ZrI2Br (space group Ama2) / HSE06 / maximum absolute site-projected moment within Zr spheres 0.24 μB
Tc2NiKO8 (space group C2/m) / HSE06 / maximum absolute site-projected moment within Ni spheres 1.66 μB / maximum absolute site-projected moment within Tc spheres 0.20 μB
Sn2Y4Ge (space group C2/m) / HSE06 / maximum absolute site-projected moment within Y spheres 0.14 μB
Cu2GaAlO10As2 (space group P21) / HSE06 / maximum absolute site-projected moment within Cu spheres 0.77 μB
V9Sb7O32 (space group P-1) / HSE06 / maximum absolute site-projected moment within V spheres 1.54 μB
BaBi2CoO10P2 (space group P21/c) / HSE06 / maximum absolute site-projected moment within Co spheres 2.65 μB
RhAg6F12 (space group R-3) / HSE06 / maximum absolute site-projected moment within Ag spheres 0.30 μB / maximum absolute site-projected moment within F spheres 0.12 μB / maximum absolute site-projected moment within Rh spheres 0.12 μB
RuCa2N3 (space group Cmce) / HSE06 / maximum absolute site-projected moment within Ru spheres 0.45 μB / maximum absolute site-projected moment within N spheres 0.16 μB
CrNiRbF6 (space group P312) / HSE06 / maximum absolute site-projected moment within Cr spheres 2.44 μB / maximum absolute site-projected moment within Ni spheres 1.76 μB
C3H12CuN2O9S (space group P-1) / HSE06 / maximum absolute site-projected moment within Cu spheres 0.79 μB
CuCeRbCl6 (space group P-1) / HSE06 / maximum absolute site-projected moment within Ce spheres 0.97 μB / maximum absolute site-projected moment within Cu spheres 0.69 μB
CrKF3 (space group P4/mmm) / HSE06 / maximum absolute site-projected moment within Cr spheres 3.14 μB; vs measured: CrKF3 (C2/m): ordered moment 3.34 μB (for Cr, at 10 K, by neutron diffraction, on a polycrystal)
Cu4O(PO4)2 (space group P-1) / HSE06 / maximum absolute site-projected moment within Cu spheres 0.78 μB / maximum absolute site-projected moment within O spheres 0.19 μB
CoSbP2O8 (space group P-1) / HSE06 / maximum absolute site-projected moment within Co spheres 2.58 μB
Ra2MnWO6 (space group Fm-3m) / HSE06 / maximum absolute site-projected moment within Mn spheres 4.31 μB
Fr2NaYbI6 (space group Fm-3m) / HSE06 / maximum absolute site-projected moment within Yb spheres 0.96 μB